Calculated properties

Compound; Space group; Case; Theory; Remark; Result; expt.
Mg2Ir5ZnB2; P4/mbm, tetragonal; -; DFT-r2SCAN; -; "Im ε_inter at ħω = 3 eV 11; Im ε_inter at ħω = 5 eV 9.6"; -
BaLaAgTeS2; Cmcm, orthorhombic; hole carriers; r2SCAN + SOC; -; "(S²σ/τ)_max at T = 300 K 8.9 ×10¹⁰ W/(m K² s); (S²σ/τ)_max at T = 600 K 16 ×10¹⁰ W/(m K² s); (S²σ/τ)_max at T = 900 K 22 ×10¹⁰ W/(m K² s)"; -
Ba3SiO5(112) (I4/mcm) grown on CdSe(110) (F-43m); -; -; r2SCAN+rVV10; -; "minimum distance across the interface d_min 2.16 Å; interface dipole Δ -2.43 eV"; -
rammelsbergite (nickel diarsenide); Pnnm, orthorhombic; -; DFT-r2SCAN; -; atomic volume 16 Å^3/atom; volume = 16.29 Å³/atom (diffraction)
monoclinic scandium oxyfluoride; P21/c, monoclinic; -; DFT-PBEsol; -; conduction-band effective mass 2.39 m₀; -
Mg4SnGeO8; F-43m, cubic; -; PBEsol+D3(BJ); doubtful; directionally averaged hole effective mass (harmonic mean) 0.835 m₀; -
RuAl(110) on Mg-ended KMgF3(001) (cubic perovskite structure); -; -; r2SCAN+rVV10; -; interfacial distance 2.62 Å; -
In3AlN4; Cm, monoclinic; T = 600 K; DFT-r2SCAN; -; "κph 24 W/(m·K); isotope-pure lattice thermal conductivity (LTC) 24 W/(m·K); lattice thermal conductivity at a grain size of 100 nm 12 W/(m·K); thermal diffusivity α (lattice only) 8.8 mm²/s; volumetric heat capacity at constant volume 2.69 MJ/(m³ K); heat-capacity-weighted anharmonic phonon linewidth as a percentage of frequency 0.97"; -